First-principles data

formula & space group & case & method & remark & result & experiment \\
\hline
Ca$_2$CO$_4$ & No. 62 & with the lattice vectors of Ca$_2$SiO$_4$ & DFT-PBEsol & - & theoretical minimum direct energy gap 3.405 eV & - \\
SnGe$_3$Se$_3$Te & No. 8 & (010) face, film 4.1 angstroms in thickness & hybrid DFT (HSE06) & - & theoretical minimum direct energy gap 1.509 eV & - \\
Pb$_5$Ge$_3$O$_8$ & No. 8 & - & DFT-PBEsol & - & theoretical minimum direct energy gap 1.589 eV & - \\
Al$_2$PAs & - & slab model of the (110) surface, roughly 8 Å in thickness, outermost As sites occupied by Sb & hybrid DFT (HSE06) & - & theoretical minimum direct energy gap 2.104 eV & - \\
B4N3P & Amm2 & - & HSE03 & - & theoretical minimum direct energy gap 1.202 eV & - \\
LuO$_2$ & No. 12 & - & B3LYP & - & theoretical minimum direct energy gap 6.224 eV & - \\
2H-ScCuO$_2$ & No. 194 & [0001] axis strained uniaxially by +0.75% & hybrid DFT (HSE06) & - & theoretical minimum direct energy gap 3.796 eV; E(ε) − E(0) 0.666 meV per atom; axial stress under uniaxial loading (tensile positive) 2.387 GPa & unstrained ScCuO2 (3-layer polytype, R-3m): optical gap = 3.88 eV (powder, UV-vis absorption spectra) \\
C$_{10}$H$_{22}$MgN$_4$O$_{16}$P$_4$ & No. 2 & under an applied pressure of 4 GPa & HSE06+D3(BJ) & - & theoretical minimum direct energy gap 5.606 eV & - \\
Al2Te2S3 & C2/m & on the lattice of Ga2Te2S3 & optB86b-vdW & - & theoretical minimum direct energy gap 1.030 eV & - \\
SrCaF4 & P4/mmm & - & DFT-PBEsol & - & theoretical minimum direct energy gap 6.917 eV & - \\
ZnAsP & No. 24 & - & DFT-PBEsol & - & theoretical minimum direct energy gap 1.298 eV & - \\
SnV$_2$O$_6$ & No. 15 & with the lattice vectors of SnNb$_2$O$_6$ & optB88-vdW & - & theoretical minimum direct energy gap 0.996 eV & - \\
C2ZnN2Se2 & C2/m & at 0.5 GPa & HSE06+D3 & - & theoretical minimum direct energy gap 3.018 eV & - \\
tellurium (Te) & No. 152 & under an applied pressure of 2 GPa & hybrid DFT (HSE06) & - & theoretical minimum direct energy gap 0.524 eV & Te (P3121) at ambient pressure: band gap = 0.33 eV (298 K) \\
BaSrBiAt & No. 160 & (11-20) face, film 5.0 angstroms in thickness & sX-LDA & - & theoretical minimum direct energy gap 1.119 eV & - \\
Ba$_2$TlVO$_6$ & No. 87 & with the lattice vectors of Ba$_2$TlNbO$_6$ & hybrid DFT (HSE06) & doubtful & theoretical minimum direct energy gap 2.110 eV & - \\
ScAgSe$_2$ & No. 156 & - & DFT (r2SCAN) & - & theoretical minimum direct energy gap 1.804 eV & - \\
Mg$_2$Zn$_2$STe$_3$ & No. 6 & - & hybrid DFT (HSE06) & - & theoretical minimum direct energy gap 1.561 eV & - \\
GeH$_3$BCl$_5$PSi & No. 11 & under an applied pressure of 1 GPa & DFT (LDA) & - & theoretical minimum direct energy gap 2.771 eV & - \\
Lu$_3$AgO$_6$ & No. 10 & - & hybrid DFT (HSE06) & - & theoretical minimum direct energy gap 2.330 eV; hole effective mass (harmonic mean over directions) 1.779 m0 & - \\
CdZn$_2$Te$_3$ & No. 44 & (010) face, film 19.7 angstroms in thickness & DFT (LDA) & - & theoretical minimum direct energy gap 1.062 eV & - \\
AuGaO$_2$ & No. 194 & - & hybrid DFT (HSE06) & - & theoretical minimum direct energy gap 2.683 eV & - \\
AgCd$_2$InSe$_4$ & No. 121 & - & evGW@r2SCAN & - & theoretical minimum direct energy gap 1.018 eV & - \\
LaInGeN$_2$O$_2$ & No. 156 & with the lattice vectors of LaYGeN$_2$O$_2$ & WC & - & theoretical minimum direct energy gap 1.058 eV & - \\